NiCoSi₄ [R3̄m]; DFT (r2SCAN); resistivity rise at 300 K 0.43 % per K; resistivity at 77 K 0.50 μΩ cm; resistivity of 8nm wire along best of three axes at 300 K 20 μΩ cm; current weighted mean free path at 300 K 24 nm; Drude lifetime at 300 K 23 fs; electronic thermal conductivity by Wiedemann Franz at 300 K 110 W/(m K)
Bi₂Sr₂O₂S₃ [C2/m]; HSE06+SOC; undoped conductivity over relaxation time (900 K) 0.00038 ×10¹⁸ per Ω m s
Ca2Au4Al3 [Cmce]; DFT (r2SCAN); field gradient Vzz (Ca) 0.99 ×10²¹ V/m²; field gradient's asymmetry (Ca) 0.74; quadrupole coupling size (Ca) 0.972 MHz; highest NQR line (Ca) 0.196 MHz
InAg₂Ni [I4/mmm]; MACE-MPA-0 (machine-learned potential); volume 16.9 Å³ per atom
silver neptunyl(V) selenite [P1̄]; r2SCAN+U; mean Bader charge (Ag) 0.70 e; mean Bader charge (Np) 2.75 e; mean Bader charge (Se) 2.06 e; mean Bader charge (O) -1.10 e
BiAu₂BaSb [P4/nmm], (100) face, 4.9 Å thick; DFT (r2SCAN); mean distance to the nearest neighbour 2.834 Å; distance between the film's outermost nuclei 3.029 Å; shortest distance between two atoms 2.646 Å
CuFeSe2 [P-42m]; DFT (r2SCAN); mean phonon frequency (Cu) 124 cm-1; mean phonon frequency (Fe) 194 cm-1; mean phonon frequency (Se) 149 cm-1
Ti₂CrSe₆ [C2/m]; r2SCAN+SOC; spin magnetisation 0.15 T
Ni₁₀HoSi₂ [P4/nmm]; DFT (r2SCAN); resistivity times mean free path along worst axis 19.9 ×10⁻¹⁶ Ω m²
C14 Fe₂Zr [P6₃/mmc]; DFT (r2SCAN); volume 15.0 Å³ per atom [experimental value: Fe2Zr (Fd-3m): volume = 14.83 Å³/atom (diffraction)]
NbCrBa₂O₆ [P6₃/mmc]; r2SCAN+U (remark: without LO-TO splitting); highest zone-center phonon frequency 805 cm⁻¹
BaMg2Bi2 [Fddd]; r2SCAN+rVV10; hole mass (along b) 0.23 m_e; hole mass (along a) 0.45 m_e; hole mass (along c) 0.59 m_e
GaZn₂CuTe₄ [I4̄2m], (001) face; DFT (r2SCAN); surface energy 0.46 J/m²
RhHfAs [F4̄3m], in the TiRhAs lattice; PBEsol+DMFT; calculated band gap 1.11 eV
PtNi₂Ge₄ [R3̄m]; DFT (r2SCAN); nearest neighbours (Ni–Ge) 2.38 Å; nearest neighbours (Ni–Pt) 2.57 Å
In2SnBi2 [C2/m], 119Sn Mössbauer spectrum; r2SCAN+rVV10; isomer shift against CaSnO3 or SnO2 (Sn) 2.86 mm/s; quadrupole splitting (Sn) 0.54 mm/s; field gradient Vzz (Sn) -6.49 ×10²¹ V/m²; field gradient's asymmetry (Sn) 0.02
AuCu₂F₆ [C2/c]; r2SCAN+U; nearest neighbours (Cu–F) 1.87 Å; nearest neighbours (Au–F) 2.09 Å
MoZnSr₂O₆ [I4/m]; r2SCAN+SOC; r2SCAN gap with the coupling 2.50 eV [experimental value: band gap = 2.7 eV (powder, diffuse reflectance)]
SrBa₂As₄ [Fdd2], N_As center, 16b (0.09 0.33 1.0), allowed μ_i giving the lowest defect E_form; r2SCAN+rVV10 with HSE06 band edges; formation energy with Fermi level in mid gap 2.36 eV
OsZrGe [P6̄2m]; DFT (r2SCAN); permittivity at 633 nm (ε1) 14; permittivity at 633 nm (ε2) 17
InKO [C2/m]; r2SCAN+rVV10; formation energy -1.29 eV per atom
TaLaBa₂O₆ [R3̄]; HSE06+BSE (remark: doubtful); binding energy of the lowest direct exciton 0.669 eV; refractive index at 589 nm with excitons 2.190
a-Ga₀.₇Zr₀.₃O₁.₆₅/gallium nitride insulator-semiconductor interface; r2SCAN with hybrid band edges (remark: a learned potential made the glass; this method failed a lab check: barrier for electrons); electron barrier 0.908 eV
ordered Rb₀.₅Na₀.₅CaI₃ [R3]; r2SCAN+rVV10; field gradient Vzz (Rb) 2.42 ×10²¹ V/m²; field gradient's asymmetry (Rb) 0.00; quadrupole coupling size (Rb) 7.81 MHz; highest NQR line (Rb) 3.91 MHz; field gradient Vzz (Na) 0.108 ×10²¹ V/m²; field gradient's asymmetry (Na) 0.00
Ba3Pt2Zn2 [Immm]; DFT (r2SCAN); states at the Fermi level per eV per atom of its element (Ba 5d) 0.75; states at the Fermi level per eV per atom of its element (Pt 5d) 0.14; states at the Fermi level per eV per atom of its element (Zn 3d) 0.006
Fe₂Lu₂O₇ [Fd3̄m]; r2SCAN+U; unscreened plasma energy of free electrons 2.26 eV; sunlight absorbed by an opaque piece 73 %; daylight through a 10 nm film 74 %; mean interband ε2 from 800 to 2500 nm 8.4
Mg3HgS4 [Cmmm], As substituting for S (next to 2 Hg and 4 Mg), 1 in 16; B1WC (remark: doubtful); calculated widest gap near the Fermi level 0.566 eV; net spin moment of the cell 0.250 μB; largest spin moment on one atom 0.060 μB
Ir₂LaP [Cmcm]; DFT (r2SCAN); field gradient Vzz (La) -7.14 ×10²¹ V/m²; quadrupole coupling size (La) 35.6 MHz; highest NQR line (La) 7.59 MHz; field gradient Vzz (P) -2.97 ×10²¹ V/m²; field gradient's asymmetry (P) 0.26
SbInSeTe2 [R3m]; r2SCAN+D3(BJ); formation energy -0.33 eV per atom
Ho5YN6 [C2/m]; DFT (r2SCAN) (remark: 4f levels left out); energy above hull 2 meV/atom; density 9.63 g/cm³
B2 caesium bromide; MS2; longitudinal speed of sound 2.46 km/s; transverse speed of sound 1.42 km/s; Debye temperature 136 K [experimental value: longitudinal speed of sound = 2.478 km/s (CsCl type, single crystal, 298 K, Hill average of single-crystal constants, ultrasonic pulse), transverse speed of sound = 1.413 km/s (CsCl type, single crystal, 286 K, Hill average of single-crystal constants, ultrasonic pulse), Debye temperature = 136.8 K (CsCl structure, 293 K, from elastic constants, Hill average of single-crystal constants)]
Ga₄Ir₄LaCa [P4/mmm]; DFT (r2SCAN); elastic constant (C11) 206 GPa; elastic constant (C12) 82.1 GPa; elastic constant (C13) 90.4 GPa; elastic constant (C33) 170 GPa; elastic constant (C44) 47.7 GPa; elastic constant (C66) 73.6 GPa